Computed values

According to r²SCAN, WFe15 (No. 221) has a largest atomic moment of 2.84 μB, a magnetisation of 2.22 T, a size of the spin polarisation at Fermi level of 47 % and a lead of parallel spins over the best other order of 137 meV per magnetic atom. At the r²SCAN level, La4Sn2O (No. 139) shows a largest atomic moment of 0.19 μB, a magnetisation of 0.09 T and a size of the spin polarisation at Fermi level of 47 %. At the r2SCAN+U level, GaV2O5 (No. 15) shows a largest atomic moment of 1.42 μB, a magnetisation of 0.00 T and a lead of parallel spins over the best other order of -7.8 meV per magnetic atom. At the r²SCAN level, RuV(BO3)2 (R-3) shows a largest atomic moment of 1.55 μB, a magnetisation of 0.13 T and a lead of parallel spins over the best other order of -26 meV per magnetic atom. At the r²SCAN level, Sc3Ti2Ge3 (No. 193) shows a largest atomic moment of 0.86 μB, a magnetisation of 0.20 T, a size of the spin polarisation at Fermi level of 12 % and a lead of parallel spins over the best other order of 15 meV per magnetic atom. According to r2SCAN+U, Pb2CoMnO6 (No. 146) has a largest atomic moment of 2.69 μB, a magnetisation of 0.58 T and a lead of parallel spins over the best other order of 3 meV per magnetic atom. At the r²SCAN level, Fe2UO6 (No. 162) shows a largest atomic moment of 3.85 μB, a magnetisation of 0.00 T and a lead of parallel spins over the best other order of -23 meV per magnetic atom. According to r²SCAN, AuMoN (P-31m) has a largest atomic moment of 1.13 μB, a magnetisation of 0.00 T, a size of the spin polarisation at Fermi level of 0.00 % and a lead of parallel spins over the best other order of -122 meV per magnetic atom. At the r²SCAN level, Cd6BeCoCr16S32 (No. 25) shows a largest atomic moment of 2.79 μB, a magnetisation of 0.50 T and a lead of parallel spins over the best other order of -11 meV per magnetic atom. According to r²SCAN, Fe5Co4 (No. 139) has a largest atomic moment of 3.02 μB, a magnetisation of 2.44 T, a size of the spin polarisation at Fermi level of 40 % and a lead of parallel spins over the best other order of 207 meV per magnetic atom. At the r2SCAN+U level, ZnNiGeO4 (No. 91) shows a largest atomic moment of 1.70 μB, a magnetisation of 0.00 T and a lead of parallel spins over the best other order of -2.7 meV per magnetic atom. At the r²SCAN level, perovskite CaTcO3 shows a largest atomic moment of 1.53 μB, a magnetisation of 0.00 T and a lead of parallel spins over the best other order of -241 meV per magnetic atom. According to r²SCAN, Ni3Ir2 (No. 166) has a largest atomic moment of 0.95 μB, a magnetisation of 0.67 T, a size of the spin polarisation at Fermi level of 36 % and a lead of parallel spins over the best other order of 16 meV per magnetic atom. According to r²SCAN, RhIrO4 (No. 65) has a largest atomic moment of 0.18 μB, a magnetisation of 0.00 T, a size of the spin polarisation at Fermi level of 0.00 % and a lead of parallel spins over the best other order of -6 meV per magnetic atom. According to r²SCAN, Cu4MnTe4 (No. 121) has a largest atomic moment of 4.03 μB, a magnetisation of 0.20 T, a size of the spin polarisation at Fermi level of 30 % and a lead of parallel spins over the best other order of 32 meV per magnetic atom. At the r2SCAN+U+rVV10 level, orthorhombic CuGeO3 shows a largest atomic moment of 0.73 μB, a magnetisation of 0.00 T and a lead of parallel spins over the best other order of -14 meV per magnetic atom. According to r²SCAN, LaCrO3 (No. 62) has a largest atomic moment of 2.33 μB, a magnetisation of 0.00 T and a lead of parallel spins over the best other order of -80 meV per magnetic atom. In experiments on LaCrO3 (Pnma), the ordered moment is 2.49 μB (powder, for Cr, neutron diffraction). According to r²SCAN, ErMn2Si2 (No. 139) (remark: 4f moments left out) has a largest atomic moment of 2.35 μB, a magnetisation of 0.00 T, a size of the spin polarisation at Fermi level of 0.00 % and a lead of parallel spins over the best other order of -31 meV per magnetic atom. In the lab, ErMn2Si2 (I4/mmm) shows an ordered moment of 8.9 μB (for Er, 1.8 K, neutron powder diffraction). At the r²SCAN level, CaLa3Mg5 (No. 141) (remark: the magnetic order is undecided) shows a largest atomic moment of 0.16 μB, a magnetisation of 0.00 T, a size of the spin polarisation at Fermi level of 0.00 % and a lead of parallel spins over the best other order of -2 meV per magnetic atom. According to r2SCAN+U, LiNiSbO4 (P4122) has a largest atomic moment of 1.69 μB, a magnetisation of 0.00 T and a lead of parallel spins over the best other order of -3 meV per magnetic atom. At the r²SCAN level, Mn2CoNi2Si (No. 12) shows a largest atomic moment of 3.85 μB, a magnetisation of 0.00 T, a size of the spin polarisation at Fermi level of 0.00 % and a lead of parallel spins over the best other order of -11 meV per magnetic atom. According to r2SCANh, CrRuO4 (No. 109) has a largest atomic moment of 2.27 μB and a magnetisation of 0.00 T. At the r²SCAN level, Al2RhO5 (No. 15) shows a largest atomic moment of 0.46 μB, a magnetisation of 0.00 T and a lead of parallel spins over the best other order of -24 meV per magnetic atom. At the r²SCAN level, Ca2ScRuO6 (P21/c) shows a largest atomic moment of 1.57 μB, a magnetisation of 0.00 T and a lead of parallel spins over the best other order of -40 meV per magnetic atom. According to r2SCAN+U, LiFe2CrV2O8 (No. 96) has a largest atomic moment of 3.72 μB, a magnetisation of 0.24 T and a lead of parallel spins over the best other order of -158 meV per magnetic atom. At the r²SCAN level, MnCoGa2 (I4/mmm) shows a largest atomic moment of 3.53 μB, a magnetisation of 0.00 T, a size of the spin polarisation at Fermi level of 0.00 % and a lead of parallel spins over the best other order of -36.3 meV per magnetic atom. As measured, MnCoGa2 (Fm-3m) has a saturation moment per atom of 0.335 μB (5 K, magnetometry). According to r²SCAN, double perovskite Sr2CrOsO6 (No. 148) has a largest atomic moment of 2.21 μB, a magnetisation of 0.00 T and a lead of parallel spins over the best other order of -270 meV per magnetic atom. As measured, it has an ordered moment of 2.03 μB (for Cr, 2 K, neutron powder diffraction) and a saturation moment per atom of 0.022 μB (polycrystal, 4.5 K, vibrating-sample magnetometry up to 35 T). At the r²SCAN level, TaAsS2 (No. 164) (remark: the magnetic order is undecided) shows a largest atomic moment of 0.30 μB, a magnetisation of 0.09 T, a size of the spin polarisation at Fermi level of 59 % and a lead of parallel spins over the best other order of 0.0 meV per magnetic atom. At the r2SCAN+U level, LiMg7Ti8O24 (No. 146) (remark: the magnetic order is undecided) shows a largest atomic moment of 0.07 μB, a magnetisation of 0.03 T, a size of the spin polarisation at Fermi level of 81 % and a lead of parallel spins over the best other order of 3 meV per magnetic atom. At the r²SCAN level, Sr2Co(BO3)2 (No. 12) shows a largest atomic moment of 2.57 μB, a magnetisation of 0.00 T and a lead of parallel spins over the best other order of -11 meV per magnetic atom. At the r²SCAN level, FeRu (P63/mmc) shows a largest atomic moment of 2.90 μB, a magnetisation of 0.00 T, a size of the spin polarisation at Fermi level of 0.00 % and a lead of parallel spins over the best other order of -89 meV per magnetic atom. According to r2SCAN+rVV10, troilite (FeS) (P-62c) has a largest atomic moment of 3.16 μB, a magnetisation of 0.00 T and a lead of parallel spins over the best other order of -297.3 meV per magnetic atom. As measured, it has an ordered moment of 3.21 μB (for Fe).